Computed values

With r2SCAN+rVV10, we obtain for BaLaRh [R-3m] a plasma frequency of 2.30 eV, a rms Fermi velocity of 3.86 ×10⁵ m/s, a resistivity times mean free path of 38.6 ×10⁻¹⁶ Ω m², a lowest plasma frequency of 2.13 eV, a highest plasma frequency of 2.39 eV and a resistivity times mean free path along best axis of 35.7 ×10⁻¹⁶ Ω m². Calculations on Zn₃HgSe₄ [Pmm2] with HSE06 (remark: doubtful: it includes the strain energy of another functional's geometry) yield a formation energy of -0.72 eV/atom. Calculations on PrInO₃ perovskite with r²SCAN yield a mean on site force constant (Pr) of 201 N/m, a mean on site force constant (In) of 280 N/m and a mean on site force constant (O) of 157 N/m. With r2SCAN+rVV10 with HSE06 band edges, we obtain for Im-3m niobium(100) on top of Fm-3m strontium sulfide (100) (remark: this method failed a lab check: a barrier's change between two metals on one substrate) an electron barrier of 0.30 eV and a hole barrier of 3.11 eV. With r2SCAN+rVV10 with HSE06 band edges, we obtain for P42/mmc PtS(101) on C2/c BiVO4(010) a valence offset (film less substrate) of 1.96 eV and a conduction offset (film less substrate) of 0.388 eV. Calculations on Sr2HgAsP [Cmc21] with r2SCAN+rVV10 yield a formation energy of -1.05 eV/atom. Calculations on Hf₆AuAs₂ [P-62m] with MACE-MPA-0 (machine-learned potential) yield a formation energy of -0.57 eV/atom. With r²SCAN, we obtain for CrNiRh₆ [P4/mmm] a formation energy of -0.07 eV/atom. Calculations on PbSn2GeTe4 [Cm] (temperature: 600, bands: hse06) with Boltzmann transport with scattering in proportion to the density of states (r2SCAN's bands fitted to HSE06's, with spin-orbit coupling) yield a Seebeck coefficient without doping at 600 K, with scattering in proportion to the density of states of -137 μV/K. Calculations on ScSi₃ [Cmcm] with r²SCAN yield a states at the Fermi level per eV per atom of its element (Sc 3d) of 0.44 and a states at the Fermi level per eV per atom of its element (Si 3p) of 0.21. With r²SCAN, we obtain for Cu5Au6Ge [Cmmm] an electrons per atom (filled shells, Ge 4p) of 3.1 and a band centre from the Fermi level (filled shells, Ge 4p) of -4.40 eV. Calculations on Ni₇Fe₁₀O₂₄ [C2/m] with r²SCAN yield a net magnetic moment of 0.00 μB/atom. With r2SCAN with HSE06 band edges, we obtain for a Na vacancy (V_Na) in Na₂PtH₆ [Fm-3m] (in equilibrium with the phases into which the crystal would decompose) (remark: further charges may be stable) a formation energy with Fermi level at valence band top (charge +1) of 1.29 eV, a formation energy with Fermi level at valence band top (charge 0) of 2.99 eV and a formation energy with Fermi level at valence band top (charge -1) of 5.02 eV. Calculations on the (0001) surface of WMoF6 [R-3] (ending in half a plane of Mo over 3 F, from the bulk band edges) with HSE06 yield a surface electron affinity of 2.86 eV. With r²SCAN, we obtain for BiRu2O7 [I212121] a net magnetic moment of 0.00 μB/atom. With PET-MAD-S 1.6 (machine-learned potential), we obtain for NbWCN [Pm] (-0.5% biaxial strain in the (001) plane) a volume of 12.8 Å³/atom. With r²SCAN, we obtain for a neutral Hf vacancy in cubic Hf3N4 [I-43d] (Hf-rich) a formation energy of 8.40 eV. Calculations on Sc₅Pd₄Ga [P4/mmm] with r²SCAN yield an absorption of a small sphere in water (400 to 700 nm) of 27 μm²/μm³ and an absorption of a small sphere in water (700 to 1350 nm) of 7.1 μm²/μm³. With r²SCAN, we obtain for In₃Ga [Imm2] an absorption of a small sphere in water (400 to 700 nm) of 3.1 μm²/μm³ and an absorption of a small sphere in water (700 to 1350 nm) of 0.76 μm²/μm³. With r2SCAN + SOC, we obtain for AgPt₂Se₃ [P-3m1] a r2SCAN gap with the coupling of 0.23 eV. Calculations on Y₂OsB₆ [Pbam] with r²SCAN yield an elastic constant (C11) of 468 GPa, an elastic constant (C12) of 60.4 GPa, an elastic constant (C13) of 109 GPa, an elastic constant (C22) of 499 GPa, an elastic constant (C23) of 92.5 GPa and an elastic constant (C33) of 443 GPa. Calculations on PbFe2S4 [I4/m] with MS-PBEl yield a hole mass (harmonic mean over directions) of 0.811 m_e and a largest spin moment on one atom of 3.373 μB. With r2SCAN shifted to the HSE06 gap, we obtain for BaSn(AsO₄)₂ [P-3] a refractive index at long wavelengths of 1.75, an electronic permittivity of 3.08, a refractive index at 589 nm of 1.78, a birefringence at long wavelengths of 0.014, a birefringence at 589 nm of 0.015 and a Abbe number of 48. With r2SCAN+rVV10, we obtain for amorphous Ge27As23Se44S6 (remark: a learned potential made the glass; its conductivities tend to be high) a Cahill-Pohl minimum thermal conductivity at 300 K of 0.31 W/(m K), a Cahill-Pohl minimum thermal conductivity at high temperature of 0.32 W/(m K), a longitudinal speed of sound of 2.54 km/s and a transverse speed of sound of 1.40 km/s. Calculations on RbPd₂H [Fd-3m] with r²SCAN yield an energy above hull of 0.0 meV/atom, a cohesive energy of 3.02 eV/atom and a density of 6.96 g/cm³. Calculations on Mg₂CoNb₂O₈ [C2/c] with r2SCAN+U shifted to the HSE06 gap yield a refractive index at long wavelengths of 2.09, an electronic permittivity of 4.37, a refractive index at 589 nm of 2.15, a birefringence at long wavelengths of 0.063, a birefringence at 589 nm of 0.067 and a Abbe number of 26. With r2SCAN+U, we obtain for AgHgNiF₆ [C2/c] an energy above hull of 55 meV/atom, a density of 6.40 g/cm³ and a formation energy with spin-orbit coupling of -1.704 eV/atom. With r²SCAN, we obtain for the (10-1) surface of Sc2Se3 [C2/c] (ending in Sc2Se3 over Sc2Se3) a filled surface states above valence top of 0.11 eV and a tensile surface stress averaged over directions of 1.4 N/m. Calculations on tetragonal FeSe with r2SCAN+D3 yield a longitudinal speed of sound of 3.13 km/s, a transverse speed of sound of 1.88 km/s and a Debye temperature of 212 K. As measured, FeSe (P4/nmm) has a Debye temperature of 223 K (in the orthorhombic phase below about 90 K, from the low-temperature heat capacity, on a single crystal). Calculations on TiGe5 [Pmma] with r²SCAN yield a density of 5.99 g/cm³, an energy above competing phases of 282 meV/atom, a cohesive energy of 3.95 eV/atom and a states at Fermi level of 0.39 per eV per atom. Calculations on BiAsO₄ [C2/c] with r²SCAN yield a formation energy of -1.29 eV/atom. When BiAsO4 (phase not stated) is measured, the formation enthalpy is -795.21 kJ/mol (298.15 K). With r2SCAN+D3(BJ), we obtain for Mg₂Al₂S₃Te₂ [P-3m1] (-2.4% biaxial strain in the (0001) plane, other dimensions held) (remark: without LO-TO splitting) a highest zone-center phonon frequency of 588 cm-1.